Computed values

[DFT (r2SCAN)] Ta (space group Im-3m), +2% uniaxial strain along [001], other dimensions held: ρph(300 K) in the ab plane = 15.44 μΩ cm, e-ph resistivity at room temperature (I ∥ c) = 16.05 μΩ cm, EPC constant λ = 1.056, mean free path le of conduction electrons at room temperature = 3.155 nm; vs lab value: unstrained Ta (Im-3m): resistivity = 13.1 μΩ cm (polycrystal, 293 K, handbook value), electron–phonon coupling constant = 0.7 (tunnelling); unstrained Ta (body-centered cubic, Im-3m): resistivity = 13.5 μΩ cm (293 K)
[DFT (r2SCAN)] TiMo3Ga2C2 (space group P3m1): ρph(300 K) in the ab plane = 25.80 μΩ cm, e-ph resistivity at room temperature (I ∥ c) = 307.4 μΩ cm, EPC constant λ = 0.596, mean free path le of conduction electrons at room temperature = 4.012 nm